Calculated properties

DFT-HSE06 predicts that ordered Ba0.25Sr0.75CuSb (C2/m) has a volume of 27.1 Å³ per atom.
DFT-PBE predicts that Heusler Ni2NbSn has a volume of 14.9 Å³ per atom. In the lab, Ni2NbSn (Fm-3m) shows a volume of 14.74 Å³/atom (diffraction).
DFT-r2SCAN gives VNi3Pt3 (P63/m) a volume of 13.0 Å³ per atom.
r2SCAN+rVV10 gives Zr3AgZn2 (P4/mmm) ((001)-plane biaxial strain: +0.8%) a volume of 18.8 Å³ per atom.
DFT-r2SCAN gives Sc11Ga20OsO48 (P1) a volume of 10.7 Å³ per atom.
DFT (LDA) gives Cu3AsSe2S2 (Cmm2) a volume of 19.1 Å³ per atom.
r2SCAN+rVV10 gives a random alloy of Cu0.65Ag0.35GaTe2 (I-42d) a volume of 28.0 Å³ per atom.
SevenNet-l3i5+D3(BJ) (machine-learned potential) predicts that α-KrF2 (I4/mmm) (pressure: 1 GPa) has a volume of 18.8 Å³ per atom.
r2SCAN+U predicts that TlPuO2(CO3) (P63/mmc) has a volume of 15.0 Å³ per atom.
r2SCAN+U predicts that Li4FeTeO6 (C2) has a volume of 9.5 Å³ per atom.
DFT-r2SCAN gives Zr2IrPd (P21/m) a volume of 18.7 Å³ per atom.
DFT-r2SCAN predicts that Gd3GaO6 (Cmc21) has a volume of 13.9 Å³ per atom. As measured, Gd3GaO6 (Cmc21) has a volume of 13.89 Å³/atom (diffraction).
DFT-r2SCAN gives Zr2Mo2C3 (C2/m) a volume of 13.2 Å³ per atom.
DFT-r2SCAN gives YScZn3 (C2/m) a volume of 19.6 Å³ per atom.
DFT-r2SCAN predicts that Y4CoPt (C2/c) has a volume of 25.4 Å³ per atom.
DFT-r2SCAN gives NdYFe2B2 (P4mm) a volume of 16.6 Å³ per atom.
r2SCAN+rVV10 gives Ca2BiF (Cmcm) a volume of 24.8 Å³ per atom.
DFT-r2SCAN predicts that Y2NiPt2 (Immm) has a volume of 19.8 Å³ per atom.
DFT-r2SCAN gives HfAs2O7 (C2/c) a volume of 14.0 Å³ per atom.
DFT-r2SCAN predicts that Rb3Ba2PuO6 (C2/m) has a volume of 20.3 Å³ per atom.
DFT-r2SCAN predicts that Ga4Al2N5As (Cm) has a volume of 12.7 Å³ per atom.
DFT-HSE06 predicts that Cu10Hg4AlGa (Cmmm) has a volume of 14.5 Å³ per atom.
SevenNet-0+D3(BJ) (machine-learned potential) predicts that Bi2Te2Se (C2/m) has a volume of 31.7 Å³ per atom.
DFT-r2SCAN predicts that YCuW2O8 (P-1) has a volume of 12.9 Å³ per atom. Experimentally, YCuW2O8 (P1) has a volume of 12.59 Å³/atom (diffraction).
r2SCAN+rVV10 gives Br2O5 (P21/c) a volume of 15.7 Å³ per atom.
DFT-r2SCAN gives Sr3RuO6 (R-3) a volume of 15.8 Å³ per atom.
DFT-r2SCAN predicts that Mn3Fe5 (Cmmm) has a volume of 12.3 Å³ per atom.
DFT-r2SCAN gives MgTi2Ta (P4/mmm) a volume of 18.7 Å³ per atom.
DFT-r2SCAN predicts that NaAlSiO4 (P21/m) has a volume of 10.4 Å³ per atom. As measured, NaAlSiO4 (P32) has a volume of 13.44 Å³/atom (300 K, diffraction).
HSE12s predicts that Ga2Al2N3P (P3m1) has a volume of 12.6 Å³ per atom.
SevenNet-0 (machine-learned potential) gives SrGeF6 (Fm-3m) a volume of 19.1 Å³ per atom.
DFT-r2SCAN predicts that KAg3Bi3AuCr16O56 (I4) has a volume of 15.0 Å³ per atom.